orthorhombic BaSrMgSb2 (Cmc2_1, No. 36) by r2SCAN+rVV10 shifted to the HSE06 gap → computed absorption edge offset above Eg 0.57 eV, direct-transition absorption onset at α = 10 × 10⁴ cm⁻¹ 2.21 eV, direct optical absorption coefficient α at λ = 589 nm 5.5 per μm, limiting efficiency of a 0.5-micrometre-thick solar cell based on the direct absorption spectrum 18.9 %
monoclinic BaAs2O6 (C2/c, No. 15), O self-interstitial (O_i), in the growth limit that most favours this defect by r2SCAN with HSE06 band edges → E_form at the VBM (q = +2) 1.16 eV, E_form at the VBM (q = +1) 1.72 eV, E_form at the VBM (q = 0) 3.26 eV, E_form at the VBM (q = -1) 5.62 eV, E_form at the VBM (q = -2) 8.10 eV
half-Heusler ScPdSb by r2SCAN (remark: signs depend on the cell's orientation) → nonlinear optical coefficient d14 -216 pm/V
monoclinic Au2ScRuO6 (C2, No. 5) by r2SCAN → E_f -1.3 eV per atom
Mg3ZrRh4 (P4/mmm) by r2SCAN → E_f -0.7 eV per atom
monoclinic Sb4S5 (P2_1, No. 4), under 1 GPa by r2SCAN+D3(BJ) → lowest optical phonon frequency at Γ (imaginary shown as negative) 27.71 cm^-1
tetragonal niobium monoarsenide (I4_1md, No. 109) by r2SCAN → crystallographic density Dx 7.92 g/cc, decomposition energy (negative if stable) -107 meV per atom, atomization energy per atom 5.44 eV per atom, electronic density of states at the Fermi level N(EF) 0.06 per eV per atom [measured: density 7.93 g/cm³ (tetragonal)]
rhombohedral barium orthoarsenate (R-3m, No. 166), As vacancy (V_As), in the growth limit that most favours this defect by r2SCAN with HSE06 band edges → formation energy with the Fermi level at midgap 3.97 eV
ferroelectric lithium metatantalate, +2.25% shear, axes [0001] and [11-20] by HSE06+BSE → exciton binding energy (lowest direct state) 0.513 eV, refractive index at λ = 589 nm from the Bethe–Salpeter equation 2.291 [measured: unstrained LiTaO3 (R3c): refractive index 2.18 (single crystal, at 633 nm, listed as n0)]
MnNi3Ga2 (P-3m1) by HSE12 (remark: doubtful; without LO-TO splitting) → highest-frequency Γ mode without LO–TO splitting 265 cm^-1
CuHg2GaS4 (Ama2) by r2SCAN0 → computed energy gap 1.7 eV
RuNbO4 (I41md) by r2SCAN → n(Ru 4d) per atom summed over filled states 6.2, Ru 4d-band center vs. EF (occupied states) -2.98 eV, n(Nb 4d) per atom summed over filled states 2.6, Nb 4d-band center vs. EF (occupied states) -5.41 eV, n(O 2p) per atom summed over filled states 4.8, O 2p-band center vs. EF (occupied states) -4.83 eV
tetragonal BeGeAs2 (I-42d, No. 122) by r2SCAN → Fröhlich coupling constant αh 0.092, dimensionless Fröhlich coupling strength for conduction electrons 0.091
Cs2SiSe3 (C2/m) by HSE06 → computed direct band gap 3.26 eV
hexagonal Co3Si (P6_3/mmc, No. 194) by r2SCAN → bare Drude plasma energy 4.85 eV, minimum unscreened plasma energy over polarizations 4.12 eV, lowest plasmon energy ħω_pl 20.52 eV, plasmonic figure of merit −ε′/ε″ at 633 nm 0.18, fraction of incident sunlight absorbed by an opaque specimen 35 %, daylight transmission at 10 nm thickness 19 %
monoclinic Ba3SrCa2Te6 (C2/m, No. 12) by HSE06 + SOC → thermopower of the undoped material at 900 K assuming DOS-proportional scattering -149 uV/K
DyAlO3 (Pnma), Hf on Al's site by the study of a defect in HSE06 (with r2SCAN's lattice and size correction) (remark: 4f levels left out) → donor level below the CBM (HSE06) 1.35 eV, HSE06 acceptor ionisation energy of the defect, measured from the top of the valence band 6.33 eV, deepest defect energy level above the VBM or below the CBM, whichever is closer (DFT-HSE06) 1.35 eV
triclinic C26H18Cl2N2Pd (P-1, No. 2) by r2SCAN+rVV10 → average QTAIM charge of N -1.24 e, average QTAIM charge of H 0.07 e, average QTAIM charge of Pd 0.74 e, average QTAIM charge of C 0.06 e, average QTAIM charge of Cl -0.57 e
trigonal K2LiCoH6 (P-3m1, No. 164), calculated at 300 K by r2SCAN → median phonon mean free path for heat conduction 26 nm, median group velocity of heat-carrying phonons 3.3 km/s, median τph (heat carriers) 8.7 ps
non-crystalline Si0.51Al0.38P0.11O1.865 by r2SCAN with HSE06's shift (remark: a learned potential made the glass) → computed optical band gap (Tauc) 6.647 eV, RI at 633 nm 1.536
L12 Ni3Co by WC → density of states N(E) averaged over approximately EF ± 0.2 eV 1.539 states/eV per atom, average band velocity magnitude at EF 2.308 10⁵ m/s, near-EF spin polarization -79.85 %, largest single-site spin moment (m_max) 1.720 μB [measured: Ni3Co (alloy, Fm-3m): ordered moment 1.9 μB (for Co, neutron diffuse scattering)]
orthorhombic LaAu2InO4 (Cmcm, No. 63) by r2SCAN → net magnetic moment μ 0.0 μB/atom
triclinic Cu2Fe3Ti(PO4)6 (P1, No. 1) by r2SCAN+U → n(P 3p) per atom summed over filled states 1.0, P 3p-band center vs. EF (occupied states) -5.22 eV, n(O 2p) per atom summed over filled states 5.1, O 2p-band center vs. EF (occupied states) -3.04 eV
trigonal CsLiGeF6 (P312, No. 149), ε_biax = +1.5% in the (0001) plane by BEEF-vdW → computed energy gap 5.7 eV
orthorhombic ordered Ga0.2Al0.8Sb (Imm2, No. 44), neutral Ga vacancy (V_Ga), gallium-rich environment by r2SCAN+rVV10 → formation energy of the unrelaxed defect 3.19 eV
La3Ni2Ir7 (R-3m) by r2SCAN → elastic constant C11 293 GPa, elastic constant C12 175 GPa, elastic constant C13 132 GPa, elastic constant C33 302 GPa, elastic constant C44 60.3 GPa, elastic constant C14 15.4 GPa
rhombohedral Fe25Ir2 (R3m, No. 160), two widely spaced dopants by PBEsol (remark: doubtful: the cells may be in different spin or electronic states, so their differences needn't come from the stated change) → pair association energy (negative favors association) -0.147 eV
CuAu-type In0.5Ga0.5As, electrons as charge carriers by r2SCAN + SOC (remark: The undoped crystal's own electrons and holes change the coefficient by 10 μV/K or more up to 10¹⁸ per cm³ at 900 K, and the second set's often at heavier doping and lower temperature too. Those values hang on the gap, and on giving electrons and holes the same relaxation time. r2SCAN usually makes a gap too narrow. HSE06 gives these bands a gap of 0.59 eV) → (S²σ/τ)_max at T = 600 K subject to abs(S) ≥ 100 μV/K 1.8 ×10¹⁰ W/(m K² s)
Ti10GeSb6 (P-31m) by r2SCAN → resistivity–mean free path product along the worst axis 33.4 ×10⁻¹⁶ Ω m²
rhombohedral V2CAl (R-3m, No. 166) by r2SCAN → V/N 12 Å3/atom
Ca2FeRhSn4 (Amm2) by r2SCAN → Vzz(Fe) -4.35 ×10²¹ V/m², asymmetry parameter η of the Fe EFG tensor 0.90, Vzz(Rh) 3.30 ×10²¹ V/m², asymmetry parameter η of the Rh EFG tensor 0.68
monoclinic Sb2SiS6 (C2/c, No. 15) by r2SCAN+rVV10 → computed direct band gap 2.31 eV